Formula; Space group; Case; experiment; Theory; Remark; Result
Sc2VO4(AsO4); No. 119; -; -; r2SCAN; signs depend on the cell's orientation; second harmonic generation (SHG) coefficient d31 1.26 pm/V
Fr2Tl3InCl6; No. 38; -; -; HSE06; doubtful: it includes the strain energy of another functional's geometry; formation energy referenced to the I4/mmm phases of FrTl2Cl3 and FrIn2Cl3 -0.965 meV/atom
Mg4NiO5; No. 12; -; -; r2SCAN+U and HSE06; -; "ε∞ 3.29; vibrational part of the static dielectric constant 6.64; n 1.81; Δn 0.009; reflectance in the transparent region below the gap 0.084; αel 9.57 Å³ per formula unit"
amorphous HfAl2O5; -; Ru on Al's site; -; HSE06; "this method failed its lab check; a learned potential made the glass"; "SD of the (+3/+2) level above EV over sites 0.30 eV; SD of the (+2/+1) level above EV over sites 0.40 eV; SD of the (+1/0) level above EV over sites 0.44 eV; SD of the (0/-1) level above EV over sites 0.42 eV"
AgAu3Al4O8; No. 44; -; -; r2SCAN; -; mean atomic volume 11 A^3/atom
Mo2Se3Te; No. 2; P-1 order with 41% unlike pairs; Mo2Se3Te (alloy, P63/mmc): optical gap = 1.42 eV (1 layer, photoluminescence peak); HSE06+D3(BJ); -; calculated VBM–CBM gap 0.0 eV
C12H14O10; P-1; -; -; r2SCAN+rVV10; -; mean atomic volume 9 A^3/atom
CuS (copper(II) sulfide); No. 186; -; CuS (P63/mmc): volume = 17.04 Å³/atom (diffraction); r2SCAN; -; mean atomic volume 17 A^3/atom
Cs3In2Br9; P63/mmc; (0001) surface, ending in Cs over 3 Br, from the bulk band edges; -; HSE06; -; CBM depth below vacuum 3.6 eV
MnFe2Ni; No. 123; -0.8% biaxial strain in the (001) plane; -; PBEsol; doubtful; "DOS within ~0.2 eV of EF 1.073 states/eV per atom; mean carrier speed at the Fermi energy 3.115 10⁵ m/s; spin polarization near EF 6.87 %; largest single-site spin moment (m_max) 1.781 μB; strain-induced change in total energy 1.274 meV/atom; average in-plane stress (tensile positive) -2.728 GPa"
Cu2Sn; P4/nmm; -; -; r2SCAN; -; "G-modulus 38.4 GPa; Young's modulus 103 GPa; Poisson ratio (ν) 0.34; theoretical density 8.67 g/cm³; incompressibility K 103 GPa; universal anisotropy 0.12"
CaCu3Fe2Sb2O12; Pn-3; 121Sb Mössbauer spectrum; -; r2SCAN; -; "isomer shift at Sb nuclei (InSb standard) 7.93 mm/s; nuclear quadrupole coupling constant of antimony 0.57 mm/s; principal component of the electric field gradient at the antimony site -1.30 ×10²¹ V/m²; EFG asymmetry (Sb) 0.00"